| compound | space group | case | measured | functional | theoretical electronic band gap [eV] |
|---|---|---|---|---|---|
| La₅GeBi₂ | Pnma | - | - | r2SCAN+rVV10 | 0.00 |
| BaNi₂F₆ | P3̄1m | - | - | HSE06 hybrid DFT | 6.18 |
| AgGaS₂ | P3m1 | +3% uniaxial deformation along [112̄0], cell otherwise fixed | unstrained AgGaS2 (I-42d): band gap 2.56 eV | HSE06 hybrid DFT | 1.51 |
| Na₂YWO₄(PO₄) | Ibca | - | - | HSE06 hybrid DFT | 6.46 |
| Mo₂RuNi | Pmm2 | - | - | revTPSS | 0.00 |
| LaNi2GaGe | P4/nmm | - | - | r2SCAN meta-GGA | 0.00 |
| NaZn₂InTe₄ | I4̄2m | - | - | an optimally tuned hybrid with spin-orbit coupling | 1.97 |
| tungstenite (WS₂) | P6₃/mmc | biaxial ε_∥ = +2%, (0001) plane | unstrained WS2 (2H, P63/mmc): band gap 1.35 eV | r2SCAN+D3(BJ) | 0.84 |